| Compound | Symmetry | Case | Method | Volume [Å³/atom] | measured |
|---|---|---|---|---|---|
| LiMnO4·3H2O | P63mc | - | r2SCAN+rVV10 | 8.7 | - |
| Bi₂Se₃ | C2/m | - | r2SCAN+D4 | 29.2 | Bi2Se3 (R-3m): volume = 28.38 Å³/atom (diffraction) |
| wurtzite ZnSe | - | - | r²SCAN | 22.8 | volume = 22.39 Å³/atom (diffraction) |
| CuZn₂GaTe₄ | I4̄2m | +1.6% biaxial strain in the (100) plane | MACE-MPA-0 (machine-learned potential) | 29.5 | - |
| RbCeSi₂O₆ | C2/c | - | r2SCAN+U | 14.5 | - |
| La₂CoCu | Amm2 | - | r²SCAN | 24.0 | - |
| 4H-SiC | P6₃mc | at 2.5 GPa | GFN1-xTB (tight binding) | 11.2 | SiC (R3m) at ambient pressure: volume = 10.35 Å³/atom (diffraction) |
| Li4GaRuO6 | C2 | - | r²SCAN | 8.8 | - |
| Ag₂TaNbTe₅ | C2/m | - | r2SCAN+rVV10 | 25.5 | - |
| W2IrCo | P4/mmm | - | PET-OMat-S (machine-learned potential) | 14.2 | - |
| FrRbNaSb | P3̄m1 | - | B1WC | 43.2 | - |
| CsLaO₂ | P6₃/mmc | - | PET-MAD-S 1.6 (machine-learned potential) | 20.9 | - |